Simulation summary

* Tl2Mn2VSe4 (C2/m): r2SCAN mean-field ordering temperature 850 K, Curie–Weiss temperature -1200 K, spin-wave bandwidth 151 meV, max. magnon speed 45 km/s, lowest spin-wave speed c_min 6.0 km/s
* Ca2Ru3CuGe4 (P-4m2): r2SCAN volume 17.9 Å3/atom
* rock-salt HoN: PBE+D3 cell parameter a 4.839 angstrom; vs measured: a = 4.87 Å (powder)
* SnInFe3S2 (R-3m): r2SCAN imaginary dielectric function ε2 (interband only) at 0.5 eV 32, imaginary dielectric function ε2 (interband only) at 0.75 eV 34, imaginary dielectric function ε2 (interband only) at 1 eV 34, imaginary dielectric function ε2 (interband only) at 1.25 eV 22, imaginary dielectric function ε2 (interband only) at 1.5 eV 15, imaginary dielectric function ε2 (interband only) at 2 eV 11
* PaKCs2F8 (I-4m2): HSE06 calculated E_gap 6.73 eV
* Rh4IrNb5 (101) surface (P4/mmm), film 8.4 angstroms in thickness: PET-OMAD-S (machine-learned potential) surface formation energy 2.61 J/m2
* Sc10Ge3Si3 (P-62m): r2SCAN number of electrons outside the atoms per formula unit 0.46
* RhNbGe (F-43m): r2SCAN volume 17.5 Å3/atom
* AlAgGeSe4 (I-4): PET-OMat-S (machine-learned potential) frequency of the lowest Γ-point optical mode (negative values denote imaginary frequencies) 45.13 cm-1, mean phonon thermal conductivity κph at a temperature of 300 K 1.889 W m⁻¹ K⁻¹, κph(300 K) perpendicular to the c axis 1.836 W m⁻¹ K⁻¹, lattice thermal conductivity parallel to c (300 K) 1.996 W m⁻¹ K⁻¹, mean κ_lat of the monoisotopic crystal at T = 300 K 1.903 W m⁻¹ K⁻¹
* Sn2Zr (Fddd): r2SCAN mean Zr Bader volume 16.9 Å3, mean Sn Bader volume 25.8 Å3
* Au3Te6Se4 (P-1): r2SCAN+rVV10 formation energy per atom -0.10 eV atom⁻¹
* BeK2SiSe4 (Fddd): r2SCAN+rVV10 shifted to the HSE06 gap refractive index for 589 nm light polarised parallel to the a-axis 2.23, n (E ∥ b, λ = 589 nm) 2.13, n (E ∥ c, λ = 589 nm) 2.10